Computed values

compound & space group & expt. & method & result \\
\hline
hexagonal SrPd₃Al₂ & P6/mmm, #191 & - & r2SCAN meta-GGA & real part ε_1 of the complex permittivity for 633 nm light -15; ε″(633 nm) 12 \\
orthorhombic GaRhS₃ & Pnma, #62 & - & r2SCAN meta-GGA & average partial charge on gallium by Bader partitioning 1.29 e; average partial charge on rhodium by Bader partitioning 0.63 e; average partial charge on sulfur by Bader partitioning -0.64 e \\
monoclinic C₆H₄KNO₃ & P2₁/c, #14 & - & r²SCAN+rVV10 & electron occupation of the 3p subshell per potassium atom 6.0; DOS-weighted average of E − E_VBM over occupied K 3p states -12.20 eV; electron occupation of the 2p subshell per carbon atom 2.7; DOS-weighted average of E − E_VBM over occupied C 2p states -4.84 eV; electron occupation of the 2p subshell per oxygen atom 4.5; DOS-weighted average of E − E_VBM over occupied O 2p states -3.52 eV \\
monoclinic SrFeTeO₆ & C2, #5 & - & HSE06 hybrid DFT & calculated direct band gap 2.20 eV; calculated band gap in the presence of spin-orbit coupling 2.04 eV \\
triclinic Rb₂LiNbS₄ & P1̄, #2 & - & r²SCAN+rVV10 & elastic modulus c45 0.0 GPa; elastic modulus c46 0.8 GPa; elastic modulus c56 0.0 GPa \\
monoclinic ZrTi₂Te₄ & C2/m, #12 & - & r²SCAN+rVV10 & net spin moment 0.23 μ_B/atom \\
cubic Ba₃Mg₄Zn₄ & I4̄3m, #217 & - & r2SCAN meta-GGA & mean Bader atomic volume of barium 32.9 Å³; mean Bader atomic volume of magnesium 11.0 Å³; mean Bader atomic volume of zinc 44.8 Å³ \\
tetragonal Ag₂Au₃Zn & P4/mmm, #123 & - & r²SCAN+rVV10 & ΔE_f -0.13 eV per atom \\
tetragonal Ba₂LaCu₂NbO₈ & I4/mcm, #140 & - & r²SCAN+U & average partial charge on barium by Bader partitioning 1.59 e; average partial charge on lanthanum by Bader partitioning 2.12 e; average partial charge on copper by Bader partitioning 1.09 e; average partial charge on niobium by Bader partitioning 2.85 e; average partial charge on oxygen by Bader partitioning -1.29 e \\
cotunnite (lead dichloride) & - & cohesive energy 2.7 eV per atom, density 5.85 g/cm³ (specific gravity), formation enthalpy -359 kJ/mol (standard enthalpy quoted from a thermochemical table) & r²SCAN+rVV10 & hull distance 0.0 meV per atom; atomization energy per atom 3.37 eV per atom; density ρ 5.97 g cm⁻³; DFT+SOC formation energy -1.356 eV per atom \\
tetragonal La₄Sn₂Sb & I4̄2d, #122 & - & r2SCAN meta-GGA & ΔE_f -1.06 eV per atom \\
Cr5MnCo6 & Cmmm & - & r2SCAN meta-GGA & cell volume per atom 11.4 Å3/atom \\